DFT results

Task: estimate the DFT-HSE06 result for RbAcW2O8 in C2/m.
Answer: theoretical band gap 5.28 eV

Task: estimate the DFT-PBEsol result for PbHgSTe in Pmm2 (on the lattice of CdHgSTe).
Answer: lowest optical phonon at the zone centre (negative if imaginary) -70.77 cm⁻¹

Task: estimate the r²SCAN+rVV10 result for Tl2Ac2HfS6 in C2/m.
Answer: electrons per atom (filled shells, Tl 6s) 1.9, band centre from the valence band top (filled shells, Tl 6s) -4.19 eV, electrons per atom (filled shells, Tl 6p) 0.9, electrons per atom (filled shells, Ac 6d) 1.7, electrons per atom (filled shells, Ac 5f) 0.5 and band centre from the valence band top (filled shells, Ac 5f) -2.97 eV

Q: What does DFT-r2SCAN give for chalcopyrite GaAs0.5P0.5 in I-42d (remark: signs depend on the cell's orientation)?
A: The piezoelectric strain coefficient (d14) is 2.8 pC/N and the piezoelectric strain coefficient (d36) is 2.9 pC/N.

Q: What does HSE06+SOC give for Sr2ZnZrS5 in Cmc21?
A: The undoped Seebeck coefficient (a, 900 K) is -698 μV/K and the undoped Seebeck coefficient (b, 900 K) is 967 μV/K.

Q: What does PBEsol+DMFT give for a silver dopant on an iridium site (next to 2 Fe, 8 Ir and 2 Pt) in FeIr6Pt in P4/mmm (1/24 substitution)?
A: The largest lasting moment of a d shell in the paramagnet is 1.481 μB and the largest instantaneous moment of a d shell is 2.301 μB.

Q: What does r²SCAN with HSE06 band edges give for an oxygen antisite on the fluorine site in Mg2(BO3)F in Pnma (under the most favorable growth conditions for the defect) (remark: further charges may be stable)?
A: The formation energy with Fermi level at valence band top (charge 0) is 0.90 eV and the formation energy with Fermi level at valence band top (charge -1) is 3.06 eV.

Q: What does derived from G₀W₀@HSE06 give for CsGa3Te8Cl12 in Pm (start: HSE06)?
A: The widening of HSE06's gap by G0W0 is 0.99 eV.

Task: estimate the DFT-r2SCAN result for Sc2Ga2Al in P4/mbm.
Answer: field gradient Vzz (Sc) -2.51 ×10²¹ V/m², field gradient's asymmetry (Sc) 0.68, quadrupole coupling size (Sc) 13.4 MHz, highest NQR line (Sc) 2.73 MHz, field gradient Vzz (Ga) -6.69 ×10²¹ V/m² and field gradient's asymmetry (Ga) 0.56

Task: estimate the r²SCAN+rVV10 result for BaPtCl6 in R-3m.
Answer: volume 25.3 Å³ per atom

Task: estimate the GW (G₀W₀@r²SCAN) result for SrWF6 in P-1.
Answer: theoretical band gap 4.29 eV

Q: What does r²SCAN+U give for CsFeF4 in Pmma?
A: The electrons per atom (filled shells, Cs 5p) is 6.0, the band centre from the valence band top (filled shells, Cs 5p) is -4.98 eV, the electrons per atom (filled shells, Fe 3d) is 5.5, the band centre from the valence band top (filled shells, Fe 3d) is -5.15 eV, the electrons per atom (filled shells, F 2p) is 5.7 and the band centre from the valence band top (filled shells, F 2p) is -2.16 eV.

Q: What does DFT-r2SCAN give for Ac2TiVS6 in P21/c?
A: The magnetic moment is 0.00 μB per atom.

Q: What does r²SCAN+SOC give for CrP2 in C2/m (remark: The undoped crystal's own electrons and holes change the coefficient by 10 μV/K or more up to 10²¹ per cm³ at 300 K, up to 10²¹ at 600 K and up to 10²¹ at 900 K, and the second set's often at heavier doping and lower temperature too. Those values hang on the overlap, and on giving electrons and holes the same relaxation time. r2SCAN can close a real gap. HSE06 gives these bands no gap)?
A: The undoped conductivity over relaxation time (300 K) is 98 ×10¹⁸ per Ω m s, the undoped conductivity over relaxation time (600 K) is 97 ×10¹⁸ per Ω m s and the undoped conductivity over relaxation time (900 K) is 98 ×10¹⁸ per Ω m s.

Task: estimate the r²SCAN+U+rVV10 result for amarantite Fe2O(SO4)2·7H2O.
Answer: bulk over shear modulus 1.85, longitudinal sound speed 4.38 km/s, transverse sound speed 2.46 km/s, mean sound speed 2.73 km/s, Debye temperature 385 K and minimum lattice thermal conductivity 1.2 W/(m K)

Task: estimate the DFT-HSE06 result for Li12Mo5PoO24 in P1.
Answer: theoretical least direct gap 3.81 eV and density 3.33 g/cm³

Task: estimate the DFT (LDA) result for RhCo3Ni2Pt6 in I4/mmm.
Answer: density of states within about 0.4 eV of the Fermi level 1.425 states/eV per atom, spin polarisation near the Fermi level -33.37 % and largest spin moment on one atom 1.739 μB

Task: estimate the DFT-HSE06 result for the (001) surface of Ag2SiTe3 in P21/c (ending in Ag over Te, from the bulk band edges).
Answer: surface ionization energy 5.11 eV

Task: estimate the r²SCAN+rVV10 result for C10H12Co2N2O10 in P21/c.
Answer: quadrupole coupling size (Co) 112 MHz and highest NQR line (Co) 22.9 MHz

Q: What does DFT-r2SCAN give for Zr2Ti2Co in C2/m?
A: The plasma frequency is 2.63 eV, the rms Fermi velocity is 1.96 ×10⁵ m/s, the resistivity times mean free path is 15.1 ×10⁻¹⁶ Ω m², the lowest plasma frequency is 1.73 eV, the highest plasma frequency is 3.60 eV and the resistivity times mean free path along best axis is 8.72 ×10⁻¹⁶ Ω m².

Task: estimate the r²SCAN+U result for BaMgVF6 in P312.
Answer: formation energy -3.66 eV per atom

Task: estimate the DFT-r2SCAN result for HfMoGe in Pnma.
Answer: electrons per atom (filled shells, Ge 4p) 3.0 and band centre from the Fermi level (filled shells, Ge 4p) -3.90 eV

Q: What does r²SCAN+rVV10 give for K4CeBi3S8 in R-3m?
A: The magnetisation is 0.027 T.

Q: What does CAM-B3LYP give for chalcopyrite ZnGeAs2 (with r2SCAN cell and atomic positions)?
A: The theoretical band gap is 3.18 eV.
In experiments on it, the band gap is 1.15 eV.

Q: What does r²SCAN+U give for clinoatacamite Cu2(OH)3Cl?
A: The volume is 10.5 Å³ per atom.
As measured, it has a volume of 10.57 Å³/atom (diffraction).

Task: estimate the DFT-r2SCAN result for Zr2W2C3 in C2/m.
Answer: nearest neighbours (W–C) 2.05 Å and nearest neighbours (Zr–C) 2.29 Å

Task: estimate the DFT-r2SCAN result for Zr10Ge6C in P-31m.
Answer: plasma frequency 2.36 eV, rms Fermi velocity 3.08 ×10⁵ m/s, resistivity times mean free path 30.1 ×10⁻¹⁶ Ω m², lowest plasma frequency 1.80 eV, highest plasma frequency 3.19 eV and resistivity times mean free path along best axis 19.5 ×10⁻¹⁶ Ω m²

Task: estimate the r²SCAN+rVV10 result for the (001) face of AuInSe2 in I-42m (terminated by Au over 2 Se).
Answer: tensile surface stress averaged over directions 0.0 N/m

Q: What does r²SCAN+rVV10 give for YTe2 in P4/nmm?
A: The vibrational free energy (50 K) is 18 meV/atom, the vibrational free energy (100 K) is 10 meV/atom, the vibrational free energy (200 K) is -19 meV/atom, the vibrational free energy (298 K) is -60 meV/atom, the vibrational free energy (600 K) is -231 meV/atom and the vibrational free energy (1000 K) is -518 meV/atom.

Task: estimate the r²SCAN+SOC result for p-type conduction in LiUO2(AsO4)·4H2O in P4/n (remark: The holes are so heavy that they may hop rather than move in bands, which the calculation assumes).
Answer: Seebeck coefficient at 900 K (doping 1e+18 per cm³) 780 μV/K, Seebeck coefficient at 900 K (doping 1e+19 per cm³) 582 μV/K, Seebeck coefficient at 900 K (doping 1e+20 per cm³) 383 μV/K and Seebeck coefficient at 900 K (doping 1e+21 per cm³) 179 μV/K

Task: estimate the r²SCAN+rVV10 result for 55.6ZrO2·33.3HfO2·11.1La2O3 glass (remark: a learned potential made the glass; this method failed its lab check; its conductivities tend to be low).
Answer: Allen-Feldman thermal conductivity (600 K) 1.01 W/(m K)

Q: What does r²SCAN+rVV10 give for NaPb2LaS4 in I4/mmm (at 300 K)?
A: The lattice thermal conductivity is 2.3 W/(m K), the isotopically pure lattice thermal conductivity is 2.3 W/(m K), the lattice thermal conductivity in 100 nm grains is 1.7 W/(m K), the lattice thermal diffusivity is 1.5 mm²/s, the isochoric heat capacity is 1.55 MJ/(m³ K) and the heat capacity weighted anharmonic linewidth percent of frequency is 5.9.